DFT results

1. Ti4ZnBi (space group Cmmm): r2SCAN CIELAB lightness L* 76, color coordinate a* 2, colour coordinate b* 0.00, chroma in the CIE L*a*b* colour space 2
2. AgCu2TaSe4 (space group P-42m), V(Se) center, at the defect's most favorable μ limit: r²SCAN+rVV10 with HSE06 band edges formation energy at the VBM for charge state +1 2.95 eV, formation energy at the VBM for charge state 0 3.00 eV, formation energy at the VBM for charge state -1 4.89 eV, formation energy at the VBM for charge state -2 7.43 eV
3. Tl2TmYSe4 (space group P2/m): r²SCAN+rVV10 nearest-neighbour Tm–Se distance 2.83 Å, nearest-neighbour Y–Se distance 2.86 Å, nearest-neighbour Tl–Se distance 3.27 Å
4. MnFe2PtNi4 (space group P4/mmm): r2SCAN total magnetic moment per atom 1.69 μ_B/atom
5. CuCd2GaSe4 (space group I-42m), temperature: 300, grain: 20, mass of: Cd, mass: 65.4: Boltzmann equation in r²SCAN, with Cd's mass set to 65.4 share of κ_lat due to interband phonon tunnelling at 300 K (r2SCAN, Boltzmann equation, mass substitution on one element) 3.72 %, four-phonon contribution to the total scattering rate of heat-carrying phonons at 300 K with one element's mass modified (BTE, r2SCAN) 16.7 %, mean free path Λ50 at which the normalized cumulative κ_lat reaches 0.5 (r²SCAN BTE, one element's mass modified, T = 300 K) 66.4 nm, lattice thermal conductivity along the a axis at 300 K from the Boltzmann transport equation in r2SCAN with the atomic mass of one element changed 3.97 W/mK, κl,b (300 K, BTE, r2SCAN, mass substitution on one element) 3.97 W/mK, phonon thermal conductivity in the c direction at 300 K from the BTE with r2SCAN force constants and one element assigned a different mass 3.82 W/mK
6. BaScBS4 (space group P21/m): r2SCAN magnitude of the Sc quadrupole coupling constant 17.6 MHz, max. NQR freq. (Sc) 3.51 MHz, principal EFG component Vzz at the B site 0.24 ×10²¹ V/m², electric field gradient asymmetry η at the boron nucleus 0.22, magnitude of the B quadrupole coupling constant 0.239 MHz, max. NQR freq. (B) 0.121 MHz
7. MnPO4 (space group Pnma), O 1s core level: HSE06 binding energy EB (E_VBM = 0) 527.95 eV
8. Li2HfF6 (space group P-31m), Eu(Li) center: r²SCAN with HSE06 band edges unpaired-spin count for q = +2 6, unpaired-spin count for q = +1 7, unpaired-spin count for q = 0 8, unpaired-spin count for q = -1 7, unpaired-spin count for q = -2 8
9. Ba2ZnSnS5 (space group Cmc21): r²SCAN+rVV10 vibrational Helmholtz free energy at 50 K 31 meV atom⁻¹, vibrational Helmholtz free energy at 100 K 27 meV atom⁻¹, vibrational Helmholtz free energy at 200 K 7 meV atom⁻¹, vibrational Helmholtz free energy at 298 K -23 meV atom⁻¹, vibrational Helmholtz free energy at 600 K -159 meV atom⁻¹, vibrational Helmholtz free energy at 1000 K -399 meV atom⁻¹
10. LaVFe11 (space group Imm2): r2SCAN magnetic moment at the La site -0.36 μ_B, magnetic moment at the V site -1.97 μ_B
11. CoPd4Pt4 (space group I4/mmm): r2SCAN magnitude of the Pd quadrupole coupling constant 20.0 MHz, max. NQR freq. (Pd) 6.01 MHz
12. Cr3O8 (space group Pnnm): r²SCAN+U first-order pressure coefficient of the electronic gap -13.1 meV/GPa, calculated volumetric deformation potential of the energy gap 0.32 eV, calculated dE_g^dir/d ln V 0.79 eV, log-log slope of magnetic moment versus volume -0.08, K 24.5 GPa
13. Ba2Ti2Te5 (space group Pm): r2SCAN ρ 5.39 g/cm^3, energy above the convex hull of competing phases 81 meV atom⁻¹, energy of cohesion 4.09 eV/atom, density of states at the Fermi level 0.26 per eV per atom
14. Cu2GaAlTe4 (space group I-4): HSE06 calculated min. direct gap 1.71 eV, calculated band gap including spin-orbit coupling 1.37 eV, calculated Eg^dir (with SOC) 1.48 eV; vs experiment: Cu2GaAlTe4 (alloy, I-42d): band gap 1.45 eV (nanostructure)
15. Cu2ZnO4 (space group Fd-3m): r2SCAN electron effective mass mn* (density of states) 1.2 m0, effective density of states for electrons at T = 300 K 3.2e+19 per cm³, energy of the next same-spin conduction band above the lowest conduction band 0.00 eV, separation between the spin-up and spin-down conduction band minima 3.38 eV, hole effective mass mp* 3.4 m0, hole density-of-states effective mass 3.6 m0
16. BaF3 (space group R-3m): r²SCAN with spin–orbit coupling magnetocrystalline anisotropy energy per unit volume 0.050 MJ/m³, magnetic anisotropy ΔE 0.019 meV per magnetic atom